Computed values

[r2SCAN+U] trigonal Fe2O3 (iron sesquioxide) (space group P-31c): maximum local magnetic moment = 4.00 μ_B, magnetic polarization J = 1.09 T, lowest energy among non-FM spin configurations, referenced to FM = -161 meV per magnetic atom [observed: Fe2O3 (maghemite): saturation magnetisation 0.52 T; Fe2O3 (α, R-3c): ordered moment 4.9 μB (for Fe)]
[r2SCAN+U] monoclinic Ca2VWO6 (space group P21/c): maximum local magnetic moment = 1.51 μ_B, magnetic polarization J = 0.00 T, lowest energy among non-FM spin configurations, referenced to FM = -7 meV per magnetic atom
[r2SCAN+rVV10] monoclinic Y2IrSe5 (space group C2): maximum local magnetic moment = 0.13 μ_B, magnetic polarization J = 0.00 T, spin polarization ratio at the Fermi energy (absolute value) = 0.00 %, lowest energy among non-FM spin configurations, referenced to FM = -6 meV per magnetic atom
[DFT (r2SCAN)] trigonal Sr7ZnIr16O48 (space group P31m) (remark: the magnetic order is undecided): maximum local magnetic moment = 0.73 μ_B, magnetic polarization J = 0.02 T
[DFT (r2SCAN)] orthorhombic CrRhSn2 (space group Amm2): maximum local magnetic moment = 3.18 μ_B, magnetic polarization J = 0.00 T, spin polarization ratio at the Fermi energy (absolute value) = 0.00 %, lowest energy among non-FM spin configurations, referenced to FM = -167 meV per magnetic atom
[DFT (r2SCAN)] orthorhombic UIrGe (space group Pnma): maximum local magnetic moment = 1.94 μ_B, magnetic polarization J = 0.00 T, spin polarization ratio at the Fermi energy (absolute value) = 0.00 %, lowest energy among non-FM spin configurations, referenced to FM = -48 meV per magnetic atom [observed: ordered moment 0.36 μB (orthorhombic TiNiSi-type, antiferromagnetic, for U, neutron diffraction)]
[DFT (r2SCAN)] FePdPt (space group I4mm): maximum local magnetic moment = 3.35 μ_B, magnetic polarization J = 1.06 T, spin polarization ratio at the Fermi energy (absolute value) = 49 %, lowest energy among non-FM spin configurations, referenced to FM = 26 meV per magnetic atom
[DFT (r2SCAN)] tetragonal BaLaMgRuO6 (space group I-4): maximum local magnetic moment = 1.54 μ_B, magnetic polarization J = 0.00 T, lowest energy among non-FM spin configurations, referenced to FM = -32 meV per magnetic atom